| compound | symmetry | theory | axial thermal expansivity (1/a)(da/dT) at 300 K [ppm/°C] | thermal expansion coefficient along the b axis at 300 K [ppm/°C] | coefficient of thermal expansion (CTE) in the c direction at 300 K [ppm/°C] | experimental value |
|---|---|---|---|---|---|---|
| wurtz-stannite Cu₂FeS₄Si | - | r2SCAN | 6.3 | 12.3 | 7.3 | - |
| rhombohedral ordered Hg₀.₅Cd₀.₅Te | No. 160 | r2SCAN+rVV10 | 4.0 | 4.0 | 4.4 | - |
| B-Ta2O5 | C2/c | r2SCAN | 3.9 | 2.7 | 1.5 | Ta2O5 (phase not stated): linear thermal expansion coefficient = 0.8 10⁻⁶/K (273 to 673 K, read from graph); Ta2O5 (β (orthorhombic)): linear thermal expansion coefficient = 3.6 10⁻⁶/K (296 K) |
| orthorhombic GaGd₃O₆ | No. 36 | r2SCAN | 8.9 | 9.3 | 6.5 | linear thermal expansion coefficient = 9.76 10⁻⁶/K (polycrystal, 298 to 1273 K, high-temperature X-ray diffraction) |
| rhombohedral Sb₄Te₃ | No. 166 | r2SCAN+rVV10 | 9.4 | 9.4 | 27.0 | - |
| delafossite CoPdO2 | R-3m | r2SCAN+U | 7.0 | 7.0 | 3.9 | - |